Simulation summary

With DFT (PBEsol), we obtain for α-MoB₂ a volume of 8.6 Å³ per atom. As measured, it has a volume of 8.27 Å³/atom (diffraction).